{"compound": "N3 W1 Y1", "space_group": "#15", "system": "external pressure of 2.5 GPa", "method": "HSE06", "a [Å]": 10.88, "unit-cell edge length b [Å]": 9.318, "c [Å]": 6.167, "density [g cm⁻³]": 7.146, "mean NN distance [Å]": 1.911, "smallest first-neighbour distance of tungsten [Å]": 1.770}
{"compound": "Pt5 Rh2", "space_group": "#12", "system": "uniaxial strain ∥ [100]: +2%", "method": "r2SCAN", "a [Å]": 8.902, "unit-cell edge length b [Å]": 3.868, "c [Å]": 6.150, "density [g cm⁻³]": 18.73, "mean NN distance [Å]": 2.727, "smallest first-neighbour distance of platinum [Å]": 2.720}
{"compound": "C10H10F6IN2P", "space_group": "#12", "measured": "a = 13.683, b = 6.749, c = 8.405 Å (single crystal, 170 K, single-crystal X-ray diffraction, on the paper's own axes)", "method": "r²SCAN+D3(BJ)", "a [Å]": 13.63, "unit-cell edge length b [Å]": 6.580, "c [Å]": 8.164, "density [g cm⁻³]": 2.025, "mean NN distance [Å]": 1.263, "conventional unit cell angle β [deg]": 105.6}
{"compound": "F2 Ni1 S6", "space_group": "#12", "system": "point defect Cl_F, substituted fraction x = 1/8", "method": "r²SCAN+rVV10", "a [Å]": 7.810, "unit-cell edge length b [Å]": 11.51, "c [Å]": 4.049, "average distance from the dopant atom to the nearest neighboring atom [Å]": 2.110, "relative variation of the volume per atom [%]": 2.949}